{"compound": "arsenopyrite-type FeAsTe", "method": "r2SCAN meta-GGA", "band gap's slope at 300 K (by vibrations at a fixed lattice) [meV/K]": -0.30, "band gap's zero point shift (by vibrations at a fixed lattice) [meV]": -63, "band gap's shift at 300 K (by vibrations at a fixed lattice) [meV]": -119}
{"compound": "cubic Mg6MnO8", "space_group": "Fm-3m, #225", "method": "r²SCAN+U", "bulk modulus [GPa]": 152}
{"compound": "tetragonal MgTe", "space_group": "I4/m, #87", "method": "r²SCAN+rVV10", "remark": "elastically unstable", "elastic constant (C11) [GPa]": 39.5, "elastic constant (C12) [GPa]": 28.3, "elastic constant (C13) [GPa]": 15.9, "elastic constant (C33) [GPa]": 38.7, "elastic constant (C44) [GPa]": 6.1, "elastic constant (C66) [GPa]": -2.0}
{"compound": "ErSb(100) (Fm-3m) grown on As2O5(100) (P212121)", "method": "r²SCAN+rVV10", "remark": "this method failed a lab check: work of separation", "work of separation [J/m²]": 2.39}
{"compound": "Cu2CdGeTe2Se2", "space_group": "C2", "system": "holes", "method": "HSE06 + spin-orbit coupling", "highest power factor over relaxation time (300 K) [×10¹⁰ W/(m K² s)]": 5.6, "highest power factor over relaxation time (600 K) [×10¹⁰ W/(m K² s)]": 22, "highest power factor over relaxation time (900 K) [×10¹⁰ W/(m K² s)]": 45}
{"compound": "tetragonal SrCaSi2P4", "space_group": "I-4, #82", "method": "r2SCAN meta-GGA", "nearest neighbours (Si–P) [Å]": 2.24, "nearest neighbours (Ca–P) [Å]": 2.94, "nearest neighbours (Sr–P) [Å]": 3.02}
{"compound": "monoclinic Al5Si", "space_group": "Cm, #8", "method": "r2SCAN meta-GGA", "resistivity times mean free path along worst axis [×10⁻¹⁶ Ω m²]": 6.39}
{"compound": "wakefieldite (YVO4)", "system": "vacant oxygen site", "method": "r²SCAN with HSE06 band edges", "remark": "further charges may be stable", "unpaired electrons (charge +2)": 0.00, "unpaired electrons (charge +1)": 1, "unpaired electrons (charge 0)": 0.00}
{"compound": "trigonal Zn3In2S6", "space_group": "P3m1, #156", "method": "revPBE+D3", "lattice constant a [Å]": 3.845, "lattice constant c [Å]": 18.067, "experiment": "a = 3.87, c = 18.9 Å (diffraction)"}
{"compound": "tetragonal CdZnGe2P4(101) surface", "space_group": "I-4, #82", "method": "r2SCAN meta-GGA", "surface energy [J/m2]": 0.8}
{"compound": "tetragonal LaAg5F8", "space_group": "I-4m2, #119", "method": "r²SCAN + spin-orbit coupling", "remark": "The undoped crystal's own electrons and holes change the coefficient by 10 μV/K or more up to 10¹⁹ per cm³ at 900 K, and the second set's often at heavier doping and lower temperature too. Those values hang on the gap, and on giving electrons and holes the same relaxation time. r2SCAN usually makes a gap too narrow. HSE06 gives these bands a gap of 2.62 eV; The holes are so heavy that they may hop rather than move in bands, which the calculation assumes", "undoped Seebeck coefficient (a, 900 K) [μV/K]": -646, "undoped Seebeck coefficient (c, 900 K) [μV/K]": -696}
{"compound": "cubic Ba2InOsO6", "space_group": "Fm-3m, #225", "system": "at a temperature of 300 K", "method": "r2SCAN meta-GGA", "frequency below which heat is carried in 100 nm grains (50%) [cm-1]": 96, "frequency below which heat is carried in 100 nm grains (90%) [cm-1]": 212}